galena (PbS) (Fm-3m), +0.5% uniaxial strain along [110]
functional: MACE-MPA-0 (machine-learned potential)
E_strained − E_unstrained: 0.109 meV atom⁻¹
uniaxial stress σ (positive in tension): 0.258 GPa

NpCo2 (Fd-3m)
functional: MACE-MPA-0 (machine-learned potential)
mean atomic volume: 14.5 Å3/atom
observed: volume = 14.56 Å³/atom (diffraction)

RbGd2CuS4(100) slab (Cmcm), RbGd2CuS4-terminated, with RbGd2CuS4 beneath
functional: DFT-r2SCAN
shift of the outer Rb atoms toward the vacuum, relative to the slab midplane: 0.23 Å
shift of the outer Gd atoms toward the vacuum, relative to the slab midplane: -0.27 Å
shift of the outer Cu atoms toward the vacuum, relative to the slab midplane: -0.38 Å

LuTaO4 (I41/a), Ta_i, in the growth that favours it most
functional: r²SCAN with HSE06 band edges
remark: further charges may be stable; From another starting structure this defect rearranged the whole cell, so a lower form exists, its energies are upper limits, and its levels may be wrong
formation energy E_f of the defect with charge -1 for a Fermi level at the top of the valence band: 10.39 eV

Hf2S3Se (Pm), -1.5% biaxial strain in the (100) plane
functional: r²SCAN+D3(BJ)-ATM
computed E_g (direct): 1.110 eV

NaSbI4(100) slab (P2/c), slab: large
functional: the study of adsorption in HSE06+D4 (starting from r²SCAN+rVV10's structures)
E_ads of CO (HSE06+D4): -0.10 eV

amorphous Al25Hf12.5O62.5, Cl_O
functional: DFT-HSE06
remark: this method missed its lab check; a learned potential made the glass; only 2 of 6 sites gave a value
site-to-site standard deviation of the vertical transition level (0 → +1) relative to the valence band maximum: 0.64 eV
site-to-site standard deviation of the vertical transition level (0 → -1) relative to the valence band maximum: 0.28 eV
site-to-site standard deviation of the vertical transition level (-1 → 0) relative to the valence band maximum: 0.42 eV

SrAuO2 (C2/m)
functional: DFT-r2SCAN
computed E_g: 1.83 eV

amorphous Si0.65Y0.21Ta0.14O1.658N0.205
functional: a learned potential
density: 3.753 g/cm^3
atom density: 70.600 atoms/nm³
average cation coordination number: 4.671

Cs2Pb2O3 (I213)
functional: r²SCAN+rVV10
m*_DOS (electrons): 1.3 m_0
effective density of states in the conduction band at 300 K: 3.7e+19 cm⁻³
energy offset of the second conduction band from the first: 0.00 eV
hole effective mass: 0.43 m_0
hole DOS mass m_dh: 0.40 m_0
valence-band effective DOS at 300 K: 6.3e+18 cm⁻³

H3B3O6 (Pnma)
functional: r²SCAN+rVV10
energy above the hull (EAH): 18 meV atom⁻¹
cohesion energy: 5.60 eV atom⁻¹
density: 1.95 g/cm^3
observed: density = 1.784 g/cm³ (orthorhombic, single crystal)

Mg3Hg2Se5 (I-4m2)
functional: r²SCAN+rVV10
heat of formation: -0.95 eV atom⁻¹

BiMg2O2(PO4) (Pnma)
functional: DFT-HSE06
electronic part of the relative permittivity (ε_el): 3.21
refractive index (RI): 1.79
double refraction: 0.126
sub-bandgap reflectance: 0.081
α_e: 12.5 Å³ per formula unit

Ca6Al7O16 (I-43d)
functional: DFT-r2SCAN
elastic modulus c11: 178 GPa
elastic modulus c12: 67.7 GPa
elastic modulus c44: 52.5 GPa

Ta2O5 (Pbam), negative charge carriers (e⁻)
functional: r²SCAN + SOC
maximum PF/τ at 300 K with a Seebeck coefficient of at least 100 μV/K in magnitude: 7.0 ×10¹⁰ W/(m K² s)

Al2CS (P-4m2)
functional: DFT-r2SCAN
B_0: 122 GPa

Fr2NaAmBr6 (Fm-3m)
functional: r²SCAN+rVV10
energy above the hull (EAH): 0.0 meV atom⁻¹
density: 5.38 g/cm^3
formation energy with SOC: -1.957 eV atom⁻¹

Sr3Rh4Ge4 (Immm)
functional: DFT-r2SCAN
DOS at E_F: 0.41 per eV per atom

CsHgHF6 (Cm)
functional: DFT-r2SCAN
electron effective mass m*: 5.30 m_0

AgCoF3 (P-1)
functional: DFT-HSE06
largest unsigned sphere-projected magnetic moment among cobalt sites: 2.65 Bohr magnetons

Y2Ni3Ge (R-3m)
functional: DFT-r2SCAN
bare conduction-electron plasma energy E_p: 4.35 eV
minimum Drude plasma frequency over polarization directions: 3.78 eV
lowest plasmon frequency: 15.69 eV
localised surface plasmon Q factor (−ε_1/ε_2) for 633 nm light: 0.37
percentage of solar radiation absorbed by an opaque slab: 39 %
luminous transmittance T_lum for a 10 nm thin film: 33 %

Ba3Sc2NbO9 (P-3m1)
functional: DFT-r2SCAN
Nb quadrupolar coupling constant C_Q (absolute value): 1.20 MHz
highest-frequency Nb NQR line: 0.201 MHz

YSc5Ga3 (P63/mcm)
functional: DFT-r2SCAN
magnetic Curie temperature: 159 K
mean-field ordering temperature: 237 K
Curie–Weiss temperature: 237 K
magnon energy bandwidth: 181 meV

Li3MnPtO6 (C2)
functional: DFT-r2SCAN
electron effective mass m* along a direction tilted 9° from the reciprocal axis a*: 3.8 m_0
electron effective mass along the b axis: 4.3 m_0
m_e* at 9° from c: 7.2 m_0